1. LaNi2Si (R-3m): HISS average volume per atom 17.2 A^3/atom [expt.: volume = 17.63 Å³/atom (293 K, diffraction)]
2. YPt3 (P63/mmc): r²SCAN average volume per atom 17.3 A^3/atom [expt.: YPt3 (Pm-3m): volume = 16.84 Å³/atom (diffraction)]
3. SrEuAu4Sn4 (P4mm): PET-OMat-S (machine-learned potential) average volume per atom 25.8 A^3/atom
4. L10 NiPd: r²SCAN+rVV10 average volume per atom 12.8 A^3/atom
5. Sr3Pt2Ga3 (Cmcm): r²SCAN average volume per atom 24.8 A^3/atom
6. Ce3Au3Sb4 (I-43d): r²SCAN+rVV10 average volume per atom 25.6 A^3/atom
7. ScHfRh2 (I4/mmm): r²SCAN average volume per atom 16.9 A^3/atom
8. Ba6MgAg5 (Cmmm): r²SCAN average volume per atom 35.1 A^3/atom